{"formula": "orthorhombic YMnO3", "sg": "Pnma", "case": "at 600 K", "xc": "r2SCAN+U", "a-axis lattice thermal conductivity [W/m-K]": 2.7, "κ_L along b [W/m-K]": 3.7, "lattice thermal conductivity κ_l in the c direction [W/m-K]": 3.2}
{"formula": "rock-salt SrSe", "sg": "Fm-3m", "case": "at 300 K", "xc": "r2SCAN+rVV10", "κ_L [W/m-K]": 18, "isotopically pure lattice thermal conductivity [W/m-K]": 19, "lattice thermal conductivity of a polycrystal with 100 nm grains [W/m-K]": 11, "phonon thermal diffusivity D_ph [mm²/s]": 13, "C_V/V [MJ/(m³ K)]": 1.32, "heat-capacity-weighted mean anharmonic linewidth relative to frequency (%)": 0.66}
{"formula": "SrIn2O4", "sg": "Fd-3m", "case": "for T = 300 K", "xc": "r2SCAN", "κ_L [W/m-K]": 9.7, "isotopically pure lattice thermal conductivity [W/m-K]": 9.7, "lattice thermal conductivity of a polycrystal with 100 nm grains [W/m-K]": 5.3, "phonon thermal diffusivity D_ph [mm²/s]": 4.3, "C_V/V [MJ/(m³ K)]": 2.26, "heat-capacity-weighted mean anharmonic linewidth relative to frequency (%)": 2.1}
{"formula": "BaAl4O7", "sg": "Pnma", "case": "for T = 600 K", "xc": "r2SCAN", "a-axis lattice thermal conductivity [W/m-K]": 1.7, "κ_L along b [W/m-K]": 1.4, "lattice thermal conductivity κ_l in the c direction [W/m-K]": 2.0}
{"formula": "stibiocolumbite (NbSbO4)", "case": "for T = 300 K", "xc": "r2SCAN", "κ_L [W/m-K]": 2.0, "isotopically pure lattice thermal conductivity [W/m-K]": 2.0, "lattice thermal conductivity of a polycrystal with 100 nm grains [W/m-K]": 1.8, "phonon thermal diffusivity D_ph [mm²/s]": 0.86, "C_V/V [MJ/(m³ K)]": 2.37, "heat-capacity-weighted mean anharmonic linewidth relative to frequency (%)": 3.5}
{"formula": "BaCaZnP2", "sg": "Cmc2_1", "case": "for T = 300 K", "xc": "r2SCAN+rVV10", "κ_L [W/m-K]": 2.6, "isotopically pure lattice thermal conductivity [W/m-K]": 2.7, "lattice thermal conductivity of a polycrystal with 100 nm grains [W/m-K]": 1.8, "phonon thermal diffusivity D_ph [mm²/s]": 1.8, "C_V/V [MJ/(m³ K)]": 1.47, "heat-capacity-weighted mean anharmonic linewidth relative to frequency (%)": 1.8}
{"formula": "CaBi2RuO8", "sg": "P2/m", "case": "for T = 300 K", "xc": "r2SCAN", "a-axis lattice thermal conductivity [W/m-K]": 4.1, "κ_L along b [W/m-K]": 4.3, "lattice thermal conductivity κ_l in the c direction [W/m-K]": 4.0}
{"formula": "CdZnSn2As4", "sg": "I-4", "case": "at 300 K", "xc": "r2SCAN+rVV10", "a-axis lattice thermal conductivity [W/m-K]": 10, "κ_L along b [W/m-K]": 10, "lattice thermal conductivity κ_l in the c direction [W/m-K]": 10}
{"formula": "CaIn2P2", "sg": "R-3m", "case": "at 600 K", "xc": "r2SCAN+rVV10", "κ_L [W/m-K]": 3.5, "isotopically pure lattice thermal conductivity [W/m-K]": 3.5, "lattice thermal conductivity of a polycrystal with 100 nm grains [W/m-K]": 2.2, "phonon thermal diffusivity D_ph [mm²/s]": 2.1, "C_V/V [MJ/(m³ K)]": 1.65, "heat-capacity-weighted mean anharmonic linewidth relative to frequency (%)": 3.4}
{"formula": "ordered CdSn0.5Si0.5As2", "sg": "I-42m", "case": "for T = 300 K", "xc": "r2SCAN+rVV10", "κ_L [W/m-K]": 5.7, "isotopically pure lattice thermal conductivity [W/m-K]": 5.8, "lattice thermal conductivity of a polycrystal with 100 nm grains [W/m-K]": 2.9, "phonon thermal diffusivity D_ph [mm²/s]": 3.8, "C_V/V [MJ/(m³ K)]": 1.50, "heat-capacity-weighted mean anharmonic linewidth relative to frequency (%)": 1.2}
{"formula": "CrNbO4", "sg": "C2/m", "case": "at 600 K", "xc": "r2SCAN+U", "a-axis lattice thermal conductivity [W/m-K]": 8.2, "κ_L along b [W/m-K]": 13, "lattice thermal conductivity κ_l in the c direction [W/m-K]": 8.2}
{"formula": "chalcopyrite CdGeAs2", "case": "for T = 300 K", "xc": "r2SCAN+rVV10", "a-axis lattice thermal conductivity [W/m-K]": 6.7, "κ_L along b [W/m-K]": 6.7, "lattice thermal conductivity κ_l in the c direction [W/m-K]": 6.8, "expt.": "thermal conductivity = 4.18 W/(m K) (single crystal, in the basal plane), thermal conductivity = 4 W/(m K) (polycrystal, 300 K)"}